Simulation summary

| Compound | Symmetry | Case | expt. | Method | Remark | Result |
|---|---|---|---|---|---|---|
| zircon (ZrSiO$_{4}$) | - | - | bulk modulus 227.98 GPa (zircon, single crystal, 298 K, adiabatic, Hill average from single-crystal elastic constants, ultrasonic pulse) | r2SCAN meta-GGA | - | highest mode slope 5.6 cm-1/GPa; highest mode Gruneisen parameter 1.24; least Gruneisen parameter of modes from 50 cm-1 -5.6; bulk modulus 223 GPa |
| SrCuF$_{4}$ | I4/mcm, #140 | - | - | r2SCAN meta-GGA | - | vibrational free energy (50 K) 45 meV/atom; vibrational free energy (100 K) 43 meV/atom; vibrational free energy (200 K) 29 meV/atom; vibrational free energy (298 K) 6 meV/atom; vibrational free energy (600 K) -106 meV/atom; vibrational free energy (1000 K) -312 meV/atom |
| YSc5In2 | Pbam | - | - | r2SCAN meta-GGA | - | site moments (Y) 0.30 μB; site moments (In) -0.07 μB |
| Pd$_{3}$CuGa$_{2}$ | Ibam, #72 | - | - | r2SCAN meta-GGA | - | unscreened plasma energy of free electrons 5.21 eV; least unscreened plasma energy over polarisations 4.81 eV; lowest plasmon 14.53 eV; plasmonic quality −ε1/ε2 at 633 nm 0.28; sunlight absorbed by an opaque piece 40 %; daylight through a 10 nm film 24 % |
| Sm$_{3}$NbO$_{4}$S$_{3}$ | Pna2$_{1}$, #33 | - | - | r2SCAN meta-GGA | - | electron mass (along b) 11 m_e; electron mass (along c) 13 m_e; electron mass (along a) 15 m_e |
| PtSe$_{2}$ monolayer in contact with NbSe$_{2}$ | - | - | - | r²SCAN+rVV10 with HSE06 band edges | this method failed a lab check: a barrier's change between two contacts, against spectra | electron barrier 1.308 eV; hole barrier 0.434 eV |
| ZnCr$_{2}$Se$_{4}$ | Fd$\bar{3}$m, #227 | - | - | r2SCAN meta-GGA | - | field gradient's asymmetry (Se) 0.00 |
| Sc3NCl3 | R-3 | - | - | r²SCAN, for the best-conducting or the mean polarisation | above a zero of ε1 at 0.73 eV that is too damped to count | energy of the lowest plasmon for the best-conducting or the mean polarisation 2.00 eV |
| Zn2HgGe3As6 | C2 | - | - | r2SCAN meta-GGA | without LO-TO splitting | highest zone-center phonon frequency 277 cm⁻¹ |
| CaZnTi$_{2}$O$_{6}$ | C2/c, #15 | - | - | HSE06 hybrid DFT | - | theoretical least direct gap 5.18 eV; theoretical band gap with spin-orbit coupling 5.15 eV |
| HfSiO4 | I41/amd | vacancy of O next to a vacancy of Si | - | r2SCAN meta-GGA | the host may rearrange around v_O–v_Si(+1); v_O–v_Si can rearrange into a lower defect | metastable transition level above valence band (+1/0) 1.76 eV |
| Co2Fe3V(PO4)6 | P1 | - | - | r²SCAN+U | - | mean Bader basin volume (Co) 10.6 Å³; mean Bader basin volume (Fe) 7.4 Å³; mean Bader basin volume (V) 6.3 Å³; mean Bader basin volume (P) 2.8 Å³; mean Bader basin volume (O) 15.0 Å³ |
| NaBa$_{4}$Sb$_{3}$O$_{12}$ | Im$\bar{3}$m, #229 | barium on the sodium site | - | r²SCAN with HSE06 band edges | further charges may be stable | transition level above valence band (+1/0) 3.57 eV; transition level below conduction band (+1/0) 0.01 eV |
| La$_{4}$PtSn$_{3}$ | Pmm2, #25 | - | - | r2SCAN meta-GGA | - | elastic constant (C11) 83.6 GPa; elastic constant (C12) 49.0 GPa; elastic constant (C13) 43.8 GPa; elastic constant (C22) 94.8 GPa; elastic constant (C23) 44.4 GPa; elastic constant (C33) 99.0 GPa |
| ordered Hf$_{0.5}$Zr$_{0.5}$O$_{2}$ | Pc, #7 | hydrogen in an interstitial position next to a tantalum atom occupying a hafnium lattice site, compositionally ordered alloy | - | HSE06 hybrid DFT | some electrons of Ta_Hf–H_i(-3) may be the host's own | transition level above valence band (-2/-3) 5.14 eV; transition level below conduction band (-2/-3) 0.44 eV |
| Sr$_{4}$P$_{2}$HBr | R$\bar{3}$m, #166 | - | - | r2SCAN meta-GGA | - | volume 29.2 Å³ per atom |
| GaAl$_{4}$N$_{2}$P$_{3}$ | Cm, #8 | - | - | vdW-DF2 | - | volume 17.5 Å³ per atom |
| Sr$_{3}$LaAl$_{3}$TaO$_{12}$ | Amm2, #38 | - | - | r2SCAN meta-GGA | - | resistivity times mean free path along worst axis 58.1 ×10⁻¹⁶ Ω m²; spin polarisation of current -96 % |
| Fe5Co2Ni | R3m | +2.4% biaxial strain in the (0001) plane | - | r2SCAN meta-GGA | - | volume 11.9 Å³ per atom |
| Sr(Sc$_{0.75}$Tb$_{0.25}$)$_{2}$S$_{4}$ | Pnma, #62 | disordered solid solution | - | HSE06 hybrid DFT | 4f levels left out | theoretical gap bowing 0.00 eV |
| orthorhombic zinc germanium dinitride | - | wavelength: 355, thickness: 2000, diameter: 50, bias: 3, gap: HSE06, bands: semilocal, electron mobility: 390 | - | HSE06, with r²SCAN's spin-orbit correction | with an input set by hand | theoretical band gap in the photodiode 3.28 eV |
| DyMnO$_{3}$ (dysprosium manganite) | Pnma, #62 | temp. 600 K | - | r²SCAN+U | - | median free path (heat carriers) 13 nm; median speed (heat carriers) 2.7 km/s; median lifetime (heat carriers) 4.1 ps |
| Ag3(PF6)Br2 | C2/m | - | - | r2SCAN meta-GGA | - | bulk over shear modulus 3.36; longitudinal sound speed 2.53 km/s; transverse sound speed 1.17 km/s; mean sound speed 1.32 km/s; Debye temperature 151 K; minimum lattice thermal conductivity 0.40 W/(m K) |
| Mg$_{6}$MnSe$_{8}$ | Fm$\bar{3}$m, #225 | temp. 600 K | - | r2SCAN meta-GGA | - | lattice thermal conductivity 1.9 W/(m K); isotopically pure lattice thermal conductivity 1.9 W/(m K); lattice thermal conductivity in 100 nm grains 1.6 W/(m K); lattice thermal diffusivity 0.98 mm²/s; isochoric heat capacity 1.91 MJ/(m³ K); heat capacity weighted anharmonic linewidth percent of frequency 5.6 |
| ordered ZnSe$_{0.8}$S$_{0.2}$ | R3m, #160 | - | - | r2SCAN meta-GGA | - | highest polar longitudinal frequency 329 cm-1 |
| ordered Sc$_{2}$Si$_{0.5}$Ge$_{0.5}$S | I$\bar{4}$m2, #119 | - | - | DFT (PBEsol) | - | lowest optical phonon at the zone centre (negative if imaginary) 113.5 cm⁻¹; resistivity from phonons at 300 K (in the basal plane) 22.87 μΩ cm; resistivity from phonons at 300 K (along c) 24.19 μΩ cm; electron-phonon coupling constant λ 0.158; electrons' mean free path at 300 K 14.86 nm |
| Y3Ni6Al2 | Im-3m | - | - | r2SCAN meta-GGA | - | plasma energy 2.2 eV; root mean square Fermi speed 0.24 ×10⁶ m/s; states of both spins at Fermi level 0.51 per eV per atom; electron phonon coupling lambda 0.29; transport electron phonon coupling 0.27; phonon energy below which half of the transport coupling lies 19 meV |
| arsenene monolayer in contact with graphite | - | - | - | r²SCAN+rVV10 | - | unrelaxed work of separation 0.270 J/m²; spacing 3.558 Å; work function of the contact 4.296 eV; change of vacuum level on adding the sheet 0.325 eV |
| alpha-perfluoromethane | C2/c, #15 | pressure: 2 GPa | CF4 (C2/c) at ambient pressure: volume 13.32 Å³/atom (diffraction) | PET-OMAD-S+D3(BJ) (machine-learned potential) | - | volume 11.3 Å³ per atom |
| Eu$_{3}$Au | Pnma, #62 | - | - | r2SCAN meta-GGA | - | mean Bader charge (Eu) 0.68 e; mean Bader charge (Au) -2.03 e |
| YAu$_{2}$Zn$_{3}$ | C2/m, #12 | - | - | r2SCAN meta-GGA | - | mean Bader charge (Y) 1.82 e; mean Bader charge (Au) -1.24 e; mean Bader charge (Zn) 0.22 e |
| K3Na2LiTeO6 | Cc | - | - | r2SCAN meta-GGA | - | field gradient Vzz (Li) 0.21 ×10²¹ V/m²; field gradient's asymmetry (Li) 0.91; quadrupole coupling size (Li) 0.203 MHz; highest NQR line (Li) 0.115 MHz; field gradient Vzz (Te) -4.66 ×10²¹ V/m²; field gradient's asymmetry (Te) 0.42 |